Calculated properties

crystal	symmetry	observed	functional	result
WO2	#15	WO2 (P21/c): volume 11.09 Å³/atom (diffraction)	r2SCAN+U	average volume per atom 13.1 A^3/atom
ZrCuAl2	#166	-	r2SCAN	absorption cross section per unit volume of a small sphere in water from 400 to 700 nm 12 μm²/μm³; absorption cross section per unit volume of a small sphere in water from 700 to 1350 nm 4.2 μm²/μm³